At the DFT (r2SCAN) level, Ru2MgSrO8 (P-3m1) shows a largest spin moment within a sphere of 0.78 μB.

According to the Wannier-Mott model (on r²SCAN's masses and permittivity), In2Ge2O7 (Fd-3m) (remark: by the Wannier-Mott model) has a calculated binding energy of the exciton that the optical gap counts of 0.14 eV.

At the r²SCAN+rVV10 level, PdY2Te3 (Pnma) shows an energy above hull of 43 meV/atom, a cohesive energy of 4.83 eV/atom, a density of 6.96 g/cm³ and a formation energy with spin-orbit coupling of -1.376 eV/atom.

At the DFT (r2SCAN) level, IrYbNaH6 (F-43m) shows a mean Bader basin volume (Na) of 8.4 Å³, a mean Bader basin volume (Yb) of 16.0 Å³, a mean Bader basin volume (Ir) of 18.9 Å³ and a mean Bader basin volume (H) of 7.9 Å³.

According to MACE-MPA-0 (machine-learned potential), A15 Fe (Pm-3n) has a volume of 11.6 Å³/atom. Measurements on Fe (Im-3m) find a volume of 11.77 Å³/atom (300 K, diffraction).

According to r²SCAN+rVV10, ZrH2P2O6 (P-3) has an energy above hull of 0.0 meV/atom, a cohesive energy of 5.50 eV/atom and a density of 3.08 g/cm³.

According to hybrid DFT (HSE06), Cs3HgBr5 (Pnma) has a calculated least direct gap of 3.62 eV, a calculated band gap with spin-orbit coupling of 3.50 eV and a calculated least direct gap with spin-orbit coupling of 3.50 eV.

According to hybrid DFT (HSE06), SnZrSi2O7 (C2) has an electronic permittivity of 3.72, a refractive index of 1.93, a birefringence of 0.121, a reflectance below the gap of 0.101 and an electronic polarisability of 16.0 Å³ per formula unit.

According to r²SCAN with HSE06 band edges, Zn vacancy in Sr2ZnS3 (Pnma) has an emission width at 300 K (electron capture at charge -1) of 0.43 eV.

According to DFT (r2SCAN), GaIn2Na3O6 (C2/m) has a quadrupole coupling size (Ga) of 6.37 MHz and a highest NQR line (Ga) of 3.33 MHz.

At the r²SCAN+rVV10 with HSE06 band edges level, F on S's site in Rb2SrThS4 (P2/m) (site 2m at 0.26 0 0.7, in the growth that favours it most) (remark: further charges may be stable) shows a formation energy with Fermi level in mid gap of -0.63 eV.

According to DFT (r2SCAN), Co5Ni6Pd (Cmmm) has an electrons per atom (filled shells, Co 3d) of 7.7, a band centre from the Fermi level (filled shells, Co 3d) of -3.01 eV, an electrons per atom (filled shells, Ni 3d) of 8.8, a band centre from the Fermi level (filled shells, Ni 3d) of -2.35 eV, an electrons per atom (filled shells, Pd 4d) of 9.3 and a band centre from the Fermi level (filled shells, Pd 4d) of -3.85 eV.

According to DFT (r2SCAN), Pd3MgSc2 (P4/mmm) has a shear modulus of 38.3 GPa, a Young's modulus of 103 GPa, a Poisson ratio of 0.35, a density of 6.97 g/cm³, a hydrostatic bulk modulus of 112 GPa and a universal anisotropy index of 0.38.

At the r²SCAN+rVV10 level, PdBiSb (F-43m) shows an interband ε2 (3 eV) of 9.1 and an interband ε2 (5 eV) of 11.

At the r²SCAN+rVV10 with HSE06 band edges level, V_S in Cd3HgS4 (P-43m) (at the defect's most favorable μ limit) shows a formation energy with Fermi level in mid gap of 1.69 eV.

According to DFT (r2SCAN), Hg2SeS (Cmmm) has a density of 7.25 g/cm³, an energy above competing phases of 47 meV/atom and a states at Fermi level of 0.00 per eV per atom.

At the DFT (r2SCAN) level, Pb4ZrTi3O12 (I4mm) shows an electron Frohlich coupling of 2.88, an electron polaron binding of 179 meV, a hole Frohlich coupling of 1.84, a hole polaron binding of 114 meV, a hole polaron mass of 0.85 m_e and a mean longitudinal polar phonon of 61 meV.

According to r²SCAN+rVV10 shifted to the HSE06 gap, PbSrTe2 (R-3m) has a calculated onset above band gap of 0.26 eV, an onset of direct absorption at 10 per μm of 2.70 eV, a direct absorption at 589 nm of 0.00 per μm and an efficiency of an ideal solar cell 0.5 μm thick by direct absorption of 13.9 %.

At the hybrid DFT (HSE06) level, PbTl4Se3 (I4/mcm) shows a calculated band gap of 0.07 eV. Measurements on PbTl4Se3 (tetragonal, P4/ncc) find a band gap of 0.34 eV (single crystal, ellipsometry / UV-vis diffuse reflectance).

At the DFT (r2SCAN) level, Sn3MgSc (Pbcm) shows a field gradient Vzz (Sc) of 0.50 ×10²¹ V/m², a field gradient's asymmetry (Sc) of 0.71, a quadrupole coupling size (Sc) of 2.68 MHz, a highest NQR line (Sc) of 0.544 MHz, a field gradient Vzz (Mg) of 0.79 ×10²¹ V/m² and a field gradient's asymmetry (Mg) of 0.03.

At the DFT (r2SCAN) level, GaAsO4 (Cmmm) shows a formation energy of -1.66 eV/atom. Experiment gives GaAsO4 (P3121) a formation enthalpy of -240.6 kcal/mol (298 K).

According to r²SCAN shifted to the HSE06 gap, AgYFr2F6 (Fm-3m) has a refractive index at long wavelengths of 1.58, an electronic permittivity of 2.49, a refractive index at 589 nm of 1.59, a Abbe number of 77, an onset of direct absorption at 1 per μm of 6.32 eV and a calculated onset above band gap of 1.15 eV.

According to r²SCAN+rVV10, C5H5NO4S (P212121) has a nearest neighbours (H–O) of 1.01 Å, a nearest neighbours (H–N) of 1.03 Å, a nearest neighbours (C–H) of 1.08 Å, a nearest neighbours (C–O) of 1.31 Å, a nearest neighbours (C–C) of 1.37 Å and a nearest neighbours (O–S) of 1.45 Å.

According to DFT (r2SCAN), Al4CoSc2Si2 (I4/mmm) has a resistivity times mean free path along worst axis of 63.7 ×10⁻¹⁶ Ω m².

At the DFT (r2SCAN) level, ZrTm3Na3S8 (R-3m) (remark: 4f levels left out) shows a calculated least direct gap of 2.20 eV.

At the r²SCAN+rVV10 with HSE06 band edges level, SnO(001) (P4/nmm) with a Co2MnSi(110) (Fm-3m) overlayer (remark: this method failed a lab check: a barrier's change between two metals on one substrate) shows an electron barrier of -0.20 eV and a hole barrier of 0.45 eV.

According to DFT (r2SCAN), corundum-type Co2O3 has a mean surface energy of the equilibrium shape of 1.94 J/m², a share of the equilibrium shape on its main form of face of 70 %, a flatness of the equilibrium shape of 1.06, an elongation of the equilibrium shape of 1, a sphericity of the equilibrium shape of 0.89 and a formation energy of a 5 nm particle of -1.188 eV per atom.

According to DFT (r2SCAN), ε-TaN (P-62m) has a highest phonon frequency of 712 cm-1, a mean phonon frequency of 400 cm-1, a Debye temperature of the mean phonon frequency of 767 K, a widest phonon gap of 305 cm-1, a zero point energy of 74.4 meV/atom and an isochoric specific heat at 298 K of 0.183 J/(g K).

According to r²SCAN+rVV10, C13H18O2 (P-1) has an energy above hull of 122 meV/atom, a cohesive energy of 4.69 eV/atom and a density of 1.33 g/cm³.

At the r²SCAN+rVV10 with HSE06 band edges level, La_Bi in Bi3LaSe6 (P21/m) (Wyckoff 2e, fractional coordinates (0.97, 0.25, 0.69), defect formation energy minimized over allowed chemical potentials) shows a formation energy with Fermi level in mid gap of 0.07 eV.

According to r²SCAN with HSE06 band edges, Cl_O in CrSrO4 (I41/a) (remark: further charges may be stable) has a unpaired electrons (charge +1) of 0.00 and a unpaired electrons (charge 0) of 1.

According to r²SCAN+U, Mn6Mg4CsO15 (Im-3m) has an elastic constant (C11) of 222 GPa, an elastic constant (C12) of 83.5 GPa and an elastic constant (C44) of 93.4 GPa.